Crystal; Space group; System; Functional; Remark; Result; lab value
monoclinic KCrF3; -; -; r2SCAN+U; -; "bulk over shear modulus 2.80; longitudinal sound speed 4.92 km/s; transverse sound speed 2.42 km/s; mean sound speed 2.72 km/s; Debye temperature 331 K; minimum lattice thermal conductivity 0.91 W/(m K)"; -
NbSb3O8; Pc; -; DFT (r2SCAN); -; bulk modulus 91 GPa; -
Ni5Cu2Au2; Immm; -; WC; doubtful: it includes the strain energy of another functional's geometry; energy of formation 0.10 eV/atom; -
Co4ZnGa3; P4/mmm; -; PET-OMat-S (machine-learned potential); -; volume 11.9 Å³/atom; -
ScNbS4; C2/m; -; r2SCAN+rVV10; -; "interband ε2 (0.5 eV) 4.5; interband ε2 (0.75 eV) 3.2; interband ε2 (1 eV) 3.4; interband ε2 (1.25 eV) 5.6; interband ε2 (1.5 eV) 10; interband ε2 (2 eV) 16"; -
YbPd2Ge2(101) surface; I4/mmm; Yb-terminated, with Pd beneath and, on the other side, Pd-terminated, with Ge beneath; DFT (r2SCAN); -; "mean surface energy 1.18 J/m²; mean tensile surface stress averaged over directions 0.6 N/m"; -
Sc4Pt3Ga; Im-3m; -; DFT (r2SCAN); -; volume 17.9 Å³/atom; -
BaMn(SO4)2; P321; -; r2SCAN+U; -; "nearest neighbours (S–O) 1.48 Å; nearest neighbours (Mn–O) 2.17 Å; nearest neighbours (Ba–O) 2.89 Å"; -
Y2IrAg; Fm-3m; -; DFT (r2SCAN); -; "colour CIELAB (L*) 70; colour CIELAB (a*) 1; colour CIELAB (b*) 2; colour CIELAB (C*) 3"; -
amorphous Zr62Ba38 oxide; -; -; r2SCAN+rVV10; a learned potential made the glass; "mean Born charge (Ba) 2.76 e; mean Born charge (O) -2.45 e; mean Born charge (Zr) 4.69 e"; -
Au4In2SnSb(100) surface; I4/mmm; 8.4 Å slab; hybrid DFT (HSE06); doubtful: it includes the strain energy of another functional's geometry; surface energy 0.36 J/m2; -
PbCdO3; Pnma; -; DFT (r2SCAN); -; "bulk over shear modulus 2.82; longitudinal sound speed 4.86 km/s; transverse sound speed 2.38 km/s; mean sound speed 2.68 km/s; Debye temperature 336 K; minimum lattice thermal conductivity 0.95 W/(m K)"; -
matlockite-type BaClF; -; -; DFT (r2SCAN); -; "mean phonon frequency (Ba) 100 cm-1; mean phonon frequency (Cl) 137 cm-1; mean phonon frequency (F) 229 cm-1"; -
ordered AgCl0.5Br0.5(100) surface; Fmm2; 11.2 Å slab; N12-SX; -; surface electron affinity 3.87 eV; -
Hf2NiRuSb2(001) surface; I-42d; terminated by Ni (out of NiRu), with Hf2Sb2 beneath, from the bulk band edges; DFT (r2SCAN); -; surface electron affinity 3.58 eV; -
BiTeBr on Sb2Te3; -; -; HSE06 with r2SCAN's spin-orbit shift; unreliable, as it has next to no gap; computed lower sheet's gap 0.718 eV; -
NbO2; C2/m; -; hybrid DFT (HSE06); -; "computed least direct gap 0.66 eV; computed band gap with spin-orbit coupling 0.34 eV; computed least direct gap with spin-orbit coupling 0.66 eV"; NbO2 (I41/a): band gap = 0.88 eV
CaHgO2; R-3m; +3% [11-20] uniaxial strain; hybrid DFT (HSE06); -; "lattice constant c 18.69 Å; density 6.316 g/cm³; mean distance to the nearest neighbour 2.075 Å; shortest distance from Ca to its first shell of neighbours 2.374 Å; longest distance from Ca to its first shell of neighbours 2.404 Å; mean transverse strain -0.650 %"; -
orthorhombic Np; -; -; DFT (r2SCAN); -; bulk modulus 157 GPa; bulk modulus = 118 GPa (α, 298 K, high-pressure X-ray diffraction)
Sc5Co4Si10; P4/mbm; -; DFT (PBEsol); -; "resistivity at 300 K (a) 160 μΩ cm; resistivity at 300 K (c) 34 μΩ cm"; -
C18H20; P21/c; -; r2SCAN+rVV10; -; "energy above hull 102 meV/atom; cohesive energy 4.95 eV/atom; density 1.26 g/cm³"; -
α-FeSi2 on AlGaN2(0001); -; -; DFT (r2SCAN); -; interface energy 1.11 J/m²; -
BaCoAl4Si2; P4/mmm; -; DFT (r2SCAN); -; "field gradient Vzz (Ba) 4.75 ×10²¹ V/m²; field gradient's asymmetry (Ba) 0.00; quadrupole coupling size (Ba) 27.1 MHz; highest NQR line (Ba) 13.5 MHz; field gradient Vzz (Co) -2.19 ×10²¹ V/m²; field gradient's asymmetry (Co) 0.00"; -
rock-salt PbTe; Fm-3m; -; PBE0; -; volume 34.6 Å³/atom; volume = 33.90 Å³/atom (diffraction)
KNaZnO2; C2/c; -; DFT (r2SCAN); -; "elastic constant (C44) 6.1 GPa; elastic constant (C55) 34.7 GPa; elastic constant (C66) 26.6 GPa; elastic constant (C15) 3.2 GPa; elastic constant (C25) -5.1 GPa; elastic constant (C35) -12.0 GPa"; -
K4V2O3(SO4)4; P-1; -; DFT (r2SCAN); -; "elastic constant (C11) 31.0 GPa; elastic constant (C12) 16.8 GPa; elastic constant (C13) 16.8 GPa; elastic constant (C22) 40.3 GPa; elastic constant (C23) 14.6 GPa; elastic constant (C33) 39.1 GPa"; -
CsLi2NbS4; I-42m; -; r2SCAN+rVV10; -; "energy above hull 80 meV/atom; cohesive energy 4.23 eV/atom; density 2.96 g/cm³"; -
Ba4Ni3C5; C2/m; -; DFT (r2SCAN); -; "electrons per atom (filled shells, Ba 5p) 6.0; band centre from the Fermi level (filled shells, Ba 5p) -14.21 eV; electrons per atom (filled shells, Ni 3d) 8.8; band centre from the Fermi level (filled shells, Ni 3d) -1.96 eV; electrons per atom (filled shells, C 2p) 3.5; band centre from the Fermi level (filled shells, C 2p) -4.61 eV"; -
Mg2Ti7O15; P21/m; -; r2SCAN+U; -; "magnetisation 0.084 T; spin polarisation at Fermi level 100 %"; -
HfTaGaC; P-3m1; -; revTPSS; doubtful: it includes the strain energy of another functional's geometry; energy of formation -0.75 eV/atom; -
Na2CeCdO4; P2/m; 300 K; DFT (r2SCAN); -; "lattice thermal conductivity 3.3 W/(m K); isotopically pure lattice thermal conductivity 3.3 W/(m K); lattice thermal conductivity in 100 nm grains 2.5 W/(m K); lattice thermal diffusivity 1.3 mm²/s; isochoric heat capacity 2.62 MJ/(m³ K); heat capacity weighted anharmonic linewidth percent of frequency 5.0"; -
LiNiO2; C2/m; -; r2SCAN+U; -; "mean Bader basin volume (Li) 2.9 Å³; mean Bader basin volume (Ni) 7.4 Å³; mean Bader basin volume (O) 11.6 Å³"; -